Calculated properties

I1 Li1 O6 Ra2 (Fm-3m, cubic) was studied in r²SCAN shifted to the HSE06 gap, where its refractive index at long wavelengths equals 1.89, its electronic permittivity equals 3.55, its refractive index at 589 nm equals 1.91, its Abbe number equals 45, its onset of direct absorption at 1 per μm equals 4.59 eV and its calculated onset above band gap equals 0.59 eV.
The H_i defect in Ga1 N1 O1 Zn1 (Pca21, orthorhombic) was studied in r²SCAN with HSE06 band edges, where its transition level above valence band (+1/0) equals 2.65 eV and its transition level below conduction band (+1/0) equals 0.03 eV.
MgAu8Zn2 (C2/m) was studied in r²SCAN, where its absorption of a small sphere in water (400 to 700 nm) equals 23 μm²/μm³ and its absorption of a small sphere in water (700 to 1350 nm) equals 2.0 μm²/μm³.
Electrons in the conduction band of Ca2 Lu1 Nb1 O6 (P21/c, monoclinic) was studied in HSE06 + spin-orbit coupling, where its highest power factor over relaxation time (300 K) equals 20 ×10¹⁰ W/(m K² s), its highest power factor over relaxation time (600 K) equals 43 ×10¹⁰ W/(m K² s) and its highest power factor over relaxation time (900 K) equals 56 ×10¹⁰ W/(m K² s).
Pd1 Rh1 Sc2 (P4/mmm, tetragonal) was studied in r²SCAN (remark: metallic, and in good metals electrons carry most of the heat), where its electronic thermal conductivity by Wiedemann Franz at 300 K equals 86 W/(m K), its bulk over shear modulus equals 3.08, its longitudinal sound speed equals 5.16 km/s, its transverse sound speed equals 2.46 km/s, its mean sound speed equals 2.76 km/s, its Debye temperature equals 319 K and its minimum lattice thermal conductivity equals 0.84 W/(m K).
a-GeSbSeS (atomic ratio Ge:Sb:Se:S = 5:27:18:50) was studied in r²SCAN+rVV10 (remark: a learned potential made the glass), where its harmonic heat capacity (500 K) equals 0.363 J/(g K) and its harmonic heat capacity (600 K) equals 0.366 J/(g K).
Within r²SCAN+U, perovskite CeScO3 is found to have a formation energy of -3.90 eV/atom.
Holes in Ba3SeS2 (P-3m1) was studied in r²SCAN + spin-orbit coupling, where its highest power factor over relaxation time (300 K) equals 17 ×10¹⁰ W/(m K² s), its highest power factor over relaxation time (600 K) equals 34 ×10¹⁰ W/(m K² s) and its highest power factor over relaxation time (900 K) equals 45 ×10¹⁰ W/(m K² s).
Co1 Mg1 Pd6 (P4/mmm, tetragonal) was studied in r²SCAN + spin-orbit coupling, where its orbital moments (spins along c, Co) equals 0.080 μB and its orbital moments (spins along a, Co) equals 0.082 μB.
Within r²SCAN+rVV10, C2H2O4Pb (P212121, orthorhombic) is found to have a nearest neighbours (H–C) of 1.10 Å, a nearest neighbours (C–O) of 1.25 Å and a nearest neighbours (Pb–O) of 2.51 Å.
Ga1 Ir1 Ta1 (P-62m, hexagonal) was studied in r²SCAN, where its unscreened plasma energy of free electrons equals 3.19 eV, its least unscreened plasma energy over polarisations equals 2.26 eV, its lowest plasmon equals 21.98 eV, its sunlight absorbed by an opaque piece equals 48 %, its daylight through a 10 nm film equals 15 % and its width of hyperbolic range equals 0.13 eV.
Ni1 O24 P6 Ti4 (R-3, rhombohedral) was studied in r²SCAN+U, where its gap slope with pressure equals 36.0 meV/GPa, its calculated gap slope with log volume equals -4.12 eV, its calculated least direct gap slope with log volume equals -4.12 eV, its log moment slope with log volume equals -0.07 and its hydrostatic bulk modulus equals 114 GPa.
Bi2 La1 Pd9 (P4/mmm, tetragonal) was studied in r²SCAN, where its interband ε2 (0.5 eV) equals 49, its interband ε2 (0.75 eV) equals 55, its interband ε2 (1 eV) equals 36, its interband ε2 (1.25 eV) equals 31, its interband ε2 (1.5 eV) equals 27 and its interband ε2 (2 eV) equals 27.
Within r²SCAN+rVV10, NaTl4In3Br8 (R-3m) is found to have a volume of 34.5 Å³/atom.
Within r²SCAN, Au2 Ca1 Ga1 (P63/mmc, hexagonal) is found to have a wavelength (dip in reflectance) of 430 nm and a reflectance (dip in reflectance) of 39 %.
orthorhombic CaNbO3 was studied in r²SCAN, where its plasma energy (a) equals 4.2 eV, its plasma energy (b) equals 4.0 eV and its plasma energy (c) equals 3.9 eV.
Within r²SCAN with HSE06 band edges, Cl on O's site in BiScO3 (C2/c) (site 8f at 0.16 0.46 0.37, in the growth that favours it most) is found to have a formation energy with Fermi level at valence band top (charge +1) of -0.31 eV, a formation energy with Fermi level at valence band top (charge 0) of 3.05 eV and a formation energy with Fermi level at valence band top (charge -1) of 6.87 eV.
KAgZn3O4 (Cm) (+2.4% biaxial strain in the (010) plane) was studied in r²SCAN, where its lowest optical phonon at the zone centre (negative if imaginary) equals -44.99 cm⁻¹.
Mg1 Ni1 O12 P3 Ti1 (R3c, rhombohedral) was studied in r²SCAN+U, where its field gradient Vzz (Mg) equals -1.02 ×10²¹ V/m², its field gradient's asymmetry (Mg) equals 0.00, its quadrupole coupling size (Mg) equals 4.93 MHz, its highest NQR line (Mg) equals 1.48 MHz, its field gradient Vzz (Ni) equals 0.64 ×10²¹ V/m² and its field gradient's asymmetry (Ni) equals 0.00.
Within r²SCAN + spin-orbit coupling, electrons in the conduction band of Bi1 Ca1 O3 (R3, rhombohedral) (remark: The undoped crystal's own electrons and holes change the coefficient by 10 μV/K or more up to 10¹⁸ per cm³ at 900 K, and the second set's often at heavier doping and lower temperature too. Those values hang on the gap, and on giving electrons and holes the same relaxation time. r2SCAN usually makes a gap too narrow. HSE06 gives these bands a gap of 1.66 eV) is found to have a Seebeck coefficient at 600 K (doping 1e+18 per cm³) of -638 μV/K, a Seebeck coefficient at 600 K (doping 1e+19 per cm³) of -440 μV/K, a Seebeck coefficient at 600 K (doping 1e+20 per cm³) of -248 μV/K and a Seebeck coefficient at 600 K (doping 1e+21 per cm³) of -92 μV/K.
Within r²SCAN+rVV10 with HSE06 band edges, a film of Ba2BiSbO6(0001) on Cu2CdGeS4(110) is found to have a valence offset (film less substrate) of -0.48 eV.
Within r²SCAN, a (102) slab of As2 Ir2 Sr1 (P4/nmm, tetragonal) is found to have a surface energy of 0.73 J/m2.
Measurements on Ge (P63/mmc) find a highest zone-centre phonon of 299 cm⁻¹ (4-layer polytype, powder, Raman). hexagonal-diamond Ge (P63/mmc, hexagonal) was studied in r²SCAN (remark: without LO-TO splitting), where its highest zone-center phonon equals 295 cm-1.
Within r²SCAN with HSE06 band edges, the Ge_Zr defect in Ge2 O6 Zr1 (C2/c, monoclinic) (under the most favorable growth conditions for the defect) is found to have a formation energy with Fermi level at valence band top (charge +2) of -0.11 eV, a formation energy with Fermi level at valence band top (charge +1) of -0.26 eV, a formation energy with Fermi level at valence band top (charge 0) of 0.86 eV, a formation energy with Fermi level at valence band top (charge -1) of 5.93 eV and a formation energy with Fermi level at valence band top (charge -2) of 10.68 eV.
The Cd_Cu defect in Al2 Cu1 O4 (I41/amd, tetragonal) (substitution level 1/4) was studied in r²SCAN, where its spin polarisation near the Fermi level equals -90.32 %, its net spin moment of the cell equals 3 μB and its largest spin moment on one atom equals 0.720 μB.
a-GaSiAsTeSe (atomic ratio Ga:Si:As:Te:Se = 12:16:25:33.8:13.2) was studied in r²SCAN+D3 (remark: a learned potential made the glass), where its formation energy equals -0.097 eV/atom.
Within r²SCAN+rVV10 and r²SCAN, 3R-MoSeS (R3m) (remark: signs depend on the cell's orientation) is found to have a piezoelectric strain coefficient (d15) of -3.6 pC/N, a piezoelectric strain coefficient (d22) of -3.5 pC/N, a piezoelectric strain coefficient (d31) of 0.1 pC/N and a piezoelectric strain coefficient (d33) of -4.2 pC/N.
Ta6AlSn (Pm-3) (on the lattice of Ta6AlGe) was studied in HSE, where its calculated band gap equals 0.00 eV.
Within r²SCANh, Ag14 Ga7 In6 Ir1 O28 (P-3, trigonal) is found to have a formation energy of -1.24 eV/atom.
Within r²SCAN+U, Cr4 La1 O12 Y3 (Pm, monoclinic) is found to have an electron density of states mass of 5.1 m_e, an effective density of conduction states at 300 K of 2.9e+20 per cm³, a distance to the next conduction band of its spin of 0.00 eV, a hole mass of 4.1 m_e, a hole density of states mass of 5.0 m_e and an effective density of valence states at 300 K of 2.8e+20 per cm³.
Br2 O1 Th1 (R3m, rhombohedral) was studied in vdW-DF-cx, where its density equals 6.75 g/cm³ and its energy above competing phases equals -30 meV/atom.
Within r²SCAN with HSE06 band edges, crystalline CuTa on amorphous HfO2 with 2 O/nm² between them (remark: a learned potential made the glass; doubtful) is found to have a hole barrier of 3.975 eV.